KAu₈Ga₁₄ (space group P3̄m1) | r²SCAN | shear modulus: 12 GPa | Young's modulus: 35 GPa
InGa5Al2Sb8 (space group R3m) | PET-OMAD-S (machine-learned potential) | lowest optical phonon at the zone centre (negative if imaginary): 21.41 cm⁻¹ | mean lattice thermal conductivity at 300 K: 11.18 W/(m K) | lattice thermal conductivity across the c axis at 300 K: 12.91 W/(m K) | lattice thermal conductivity along the c axis at 300 K: 7.725 W/(m K) | mean lattice thermal conductivity at 300 K with a single isotope of each element: 11.32 W/(m K)
Sc₄PdIn₁₂ (space group Im3̄m) | r²SCAN | calculated band gap: 0.00 eV
Sr4Pd3Ga (space group Pmm2) | r²SCAN | elastic constant (C11): 56.6 GPa | elastic constant (C12): 30.0 GPa | elastic constant (C13): 26.4 GPa | elastic constant (C22): 64.7 GPa | elastic constant (C23): 28.8 GPa | elastic constant (C33): 47.8 GPa
chalcopyrite ZnSnN₂ (space group I4̄2d) | r2SCAN shifted to the HSE06 gap | calculated onset above band gap: 0.01 eV | onset of direct absorption at 10 per μm: 2.25 eV | direct absorption at 589 nm: 9.2 per μm | efficiency of an ideal solar cell 0.5 μm thick by direct absorption: 32.7 %
chromatite (CaCrO₄) | r²SCAN | lowest optical phonon at the zone centre (negative if imaginary): 54.90 cm⁻¹ | mean lattice thermal conductivity at 300 K: 5.431 W/(m K) | lattice thermal conductivity across the c axis at 300 K: 4.940 W/(m K) | lattice thermal conductivity along the c axis at 300 K: 6.412 W/(m K) | mean lattice thermal conductivity at 300 K with a single isotope of each element: 5.449 W/(m K)
MgZnSb₄ (space group Pc), temperature: 900, bands: hse06, carriers: holes, doping: 19 | strained cells' levels (r2SCAN, without spin-orbit coupling) | holes' deformation potential: 0.5 eV
Co₂Al₃ (space group P3̄m1) | HSE12 | density of states within about 0.2 eV of the Fermi level: 0.439 states/eV per atom
ZnPbSn2P3Sb (space group P1), -1% biaxial strain in the (100) plane | GGA-PBEsol | energy relative to the unstrained cell: 0.663 meV/atom | mean in-plane stress, positive in tension: -0.403 GPa
rhombohedral BiI₃ (space group R3̄) | G0W0 with spin-orbit coupling | calculated band gap: 2.40 eV; vs observed: band gap = 1.67 eV
HfN (space group P6₃/mmc) | r²SCAN | shear modulus: 190 GPa | Young's modulus: 464 GPa | Poisson ratio: 0.22 | density: 13.7 g/cm³ | hydrostatic bulk modulus: 274 GPa | universal anisotropy index: 0.01; vs observed: HfN (Fm-3m): Young's modulus = 420 GPa (ceramic, 298 K, 5% porosity); HfN (NaCl type, Fm-3m): density = 13.6 g/cm³; HfN (cubic, Fm-3m): shear modulus = 202 GPa, Poisson's ratio = 0.25; HfN (rock salt, Fm-3m): bulk modulus = 306 GPa (from single-crystal elastic constants)
AuSn₄Sb (space group R3̄m) | r²SCAN | volume: 28.1 Å³/atom
Pd₈SiBi₂ (space group C2/m) | r²SCAN | interband ε2 (3 eV): 10 | interband ε2 (5 eV): 7.2
Zr₂Pt₂Al (space group P4/mbm) | r²SCAN | electrons per atom (filled shells, Zr 4d): 3.0 | band centre from the Fermi level (filled shells, Zr 4d): -2.86 eV | electrons per atom (filled shells, Pt 5d): 8.9 | band centre from the Fermi level (filled shells, Pt 5d): -4.08 eV | electrons per atom (filled shells, Al 3p): 2.4 | band centre from the Fermi level (filled shells, Al 3p): -2.85 eV
ScAlSi (space group Cmcm) | r²SCAN | nearest neighbours (Al–Si): 2.59 Å | nearest neighbours (Sc–Si): 2.74 Å
ScNiB₄ (space group I4/mmm) | r²SCAN | volume: 9.3 Å³/atom; vs observed: ScNiB4 (Pbam): volume = 8.84 Å³/atom (diffraction)
ReB2-type MnB2 (space group P63/mmc) | r²SCAN | bulk modulus: 261 GPa; vs observed: MnB2 (P6/mmm): bulk modulus = 169.9 GPa (powder, X-ray diffraction in a diamond anvil cell)
Cd₃ZnS₄ (space group P4̄3m) | r2SCAN+rVV10 | volume: 23.5 Å³/atom
akimotoite (MgSiO₃) (space group R3̄) | r²SCAN | calculated band gap: 7.10 eV; vs observed: MgSiO3 (enstatite, Pbca): band gap = 8.8 eV (300 K, normal-incidence specular reflectance)
MgCu2Ga (space group P4/mmm) | SevenNet-l3i5 (machine-learned potential) (remark: doubtful: it relaxed to a cell whose proportions differ from the given one's by over 8%; without LO-TO splitting) | top optical phonon: 293 cm-1
BaPbF6 (space group R-3) | HSE06+BSE | binding energy of the lowest direct exciton: 2.388 eV | energy of the lowest bright exciton: 3.424 eV | refractive index at 589 nm with excitons: 1.712
Ti8C5 (space group R-3m) | r²SCAN | energy above hull: 53 meV/atom | cohesive energy: 6.63 eV/atom | density: 4.60 g/cm³
IrAsTe (space group Pmn2₁) | GGA-PBEsol | lowest optical phonon at the zone centre (negative if imaginary): 95.37 cm⁻¹
NiRhP (space group P4/nmm) | r²SCAN | elastic constant (C11): 312 GPa | elastic constant (C12): 178 GPa | elastic constant (C13): 186 GPa | elastic constant (C33): 451 GPa | elastic constant (C44): 86.2 GPa | elastic constant (C66): 106 GPa